compound	space group	case	functional	computed Eg [eV]	experiment
Ni₂Ge (dinickel germanide)	P6̄2m, #189	under biaxial strain of +2% in the (0001) plane	rev-vdW-DF2	0.00	-
AgYTe₂	P4̄2₁m, #113	-	LDA	0.73	-
C26H24Cl2N8NiO10S2	P-1	-	HSE06	3.50	-
InGaSSe	R3m, #160	-	HSE06	0.00	-
BaSI	C2/m	-	HSE06	2.26	-
Sn2Si3	Imm2	-	rMS-RPBEl	0.00	-
MgTe (magnesium telluride)	P4₂/mnm, #136	pressurized to 0.5 GPa	sX-LDA	2.71	MgTe (zincblende, F-43m) at ambient pressure: band gap = 3.4 eV (direct, low temperature)
AlPd₅Si	P4/mmm, #123	-	r2SCAN	0.00	-
ZnGd₃O	Pm3̄m, #221	-	r2SCAN	0.00	-
Sn₂PbSrO₆	P4/nbm, #125	-	DD-r2SCANH	3.75	-
Bi₂SnAs₃	I4/mmm, #139	-	r2SCAN+rVV10	0.00	-
Sc2Ti2O5S2	I4/mmm	-	HSE06	1.60	-
MgBa₂S₂Br₂	I4/mmm, #139	-	r2SCAN0	4.43	-
AlCuTeSe	Cc, #9	-	HSE06	2.18	-
BaHfSe3	P-1	-	HSE06	0.62	-
Cd₆SrAs₂	P4/mmm, #123	pressurized to 3 GPa	r2SCAN	0.00	-
ε-bismuth(III) oxide	Pccn, #56	under biaxial strain of -1.2% in the (001) plane	HSE06	3.24	unstrained Bi2O3 (α, monoclinic, P21/c): band gap = 2.8 eV
UCa₂Na₃Se₆	C2/m, #12	-	HSE06	2.35	-
Al₂GaAs₂Sb	Cm, #8	-	HSE06	1.55	-
Al₂GaP₃	P3m1, #156	pressurized to 2 GPa	HSE06	2.22	-
LiCsTeBr₄Cl₂	C2, #5	-	PBEsol	2.66	-
ZnNa₂Ge₂Se₆	I4/mcm, #140	-	B3LYP	2.79	ZnNa2Ge2Se6 (tetragonal): band gap = 2.36 eV
CO2	Pnma	at 2 GPa	HSE06+D3	8.54	-
NaMn2Cl6	C2/m	-	HSE06	0.58	-
AlHgTlF₆	Imma, #74	-	HSE06	4.29	-
Hg₀.₅Mn₀.₅Se	F4̄3m, #216	chemically disordered alloy	HSE06	1.31	-
ZrSc₂CaO₆	R3, #146	pressurized to 2.5 GPa	HSE06	6.12	-
ilmenite-type calcium tin oxide	-	-	r2SCAN	3.79	band gap = 4.4 eV (powder, optical absorption)
Ti4WRu3	P4/mmm	-	mBEEF	0.00	-
Ti₂YLaO₆	Pmc2₁, #26	-	HSE06	2.16	-
RuN₂ (ruthenium dinitride)	Pnnm, #58	uniaxial [001] strain of +4.5%	HSE12s	0.00	-
MgNi₁₂Si₃	P4/mmm, #123	-	PBEsol	0.00	-